DFT results

At the r2SCAN level, Ga4In3P6As (R3m, #160) (-1.5% biaxial strain parallel to (0001)) shows a cell volume per atom of 22.4 Å³/atom. At the PET-MAD-S 1.6 (machine-learned potential) level, MoYN3 (P21/m, #11) shows a cell volume per atom of 15.5 Å³/atom. At the r2SCAN+rVV10 level, Cs2BeSnSe4 (Fddd) shows a cell volume per atom of 33.3 Å³/atom. According to r2SCAN+rVV10, Sn3SiO5 (P21, #4) has a cell volume per atom of 16.1 Å³/atom. According to r2SCAN, Hf26Nb2Mo4C19N13 (P4/mmm) has a cell volume per atom of 11.9 Å³/atom. According to r2SCAN, Ta3Ir (Pm-3n) has a cell volume per atom of 17.0 Å³/atom. According to r2SCAN, CdSrBaAs2 (Cmc21, #36) (-2% biaxial strain parallel to (001)) has a cell volume per atom of 30.0 Å³/atom. According to HSEsol, Cu2CeSi2 (I4/mmm, #139) has a cell volume per atom of 16.3 Å³/atom. When it is measured, the volume is 16.59 Å³/atom (198 K, diffraction). At the PET-MAD-S 1.6 (machine-learned potential) level, Hf5N4 (R-3m, #166) shows a cell volume per atom of 12.9 Å³/atom. According to LDA, SnB2O3F2 (P31m, #157) has a cell volume per atom of 9.7 Å³/atom. At the rVV10 level, VMoSe2Te2 (P3m1, #156) shows a cell volume per atom of 23.8 Å³/atom. According to r2SCAN+rVV10, ullmannite-type IrSbS has a cell volume per atom of 18.5 Å³/atom. In experiments on IrSbS (Pca21), the volume is 18.23 Å³/atom (diffraction). According to HSE03, NaICl2 (R-3m) has a cell volume per atom of 32.0 Å³/atom. At the r2SCAN level, Y4IrAg3 (R-3m) shows a cell volume per atom of 22.7 Å³/atom. According to PBEsol, PdNi2PtGe2Si2 (I4mm, #107) has a cell volume per atom of 13.6 Å³/atom. At the PBEsol level, In2AuNi3 (P6/mmm, #191) (-1.6% biaxial strain parallel to (0001)) shows a cell volume per atom of 16.0 Å³/atom.